First-principles data

r²SCAN run on KZn(CO3)F in P-6c2, at 300 K finished: constant-volume heat capacity = 2.29 MJ/(m³ K)
HSE06 run on Ba3Mo2O9 in R-3c finished: calculated VBM–CBM gap = 4.2 eV
r2SCAN with HSE06 band edges run on alpha-PbO2-type GeO2, point defect Ge_i (remark: further charges may be stable) finished: number of unpaired electrons (q = +4) = 0.00, number of unpaired electrons (q = +3) = 1
r²SCAN run on Cu4Ag3Au2 in #12 finished: unscreened Drude plasma energy = 7.98 eV, minimum unscreened ħω_p over polarizations = 7.70 eV, localized surface plasmon resonance quality factor −ε1/ε2 at 633 nm = 2.2, solar-weighted absorptance of an optically thick sample = 18 %, VLT (10 nm film) = 46 %, hyperbolic bandwidth = 0.00 eV
r²SCAN run on SrAu3Al4 in #123 finished: ωp = 6.07 eV, Fermi velocity vF (rms) = 8.71 ×10⁵ m/s, resistivity–mean free path product (ρλ) = 12.2 ×10⁻¹⁶ Ω m², lowest free-carrier plasma energy = 4.57 eV, max. plasma freq. = 6.70 eV, product of bulk resistivity and mean free path (ρ0λ) along the optimal axis = 9.94 ×10⁻¹⁶ Ω m²
r²SCAN run on Tl2U3OsO12 in Cm finished: size of the spin moment per osmium atom with spin-orbit interaction included = 1.17 Bohr magnetons
HSE06 run on BaAg2O2 in #141, point defect F_O finished: (+1/0) donor level above the valence band = 2.15 eV, donor ionization energy (+1/0) = 0.91 eV, acceptor ionization energy (0/−1) = 2.18 eV, (0/−1) acceptor level below the conduction band = 0.88 eV
HSE06 run on cubic SrTiO3 (100) surface in #221, terminated by TiO2 over SrO, from the bulk band edges finished: surface ionisation energy = 7.1 eV [experiment: SrTiO3 (cubic perovskite, Pm-3m): surface ionisation energy = 7.5 eV ((001) face, photoelectron spectroscopy)]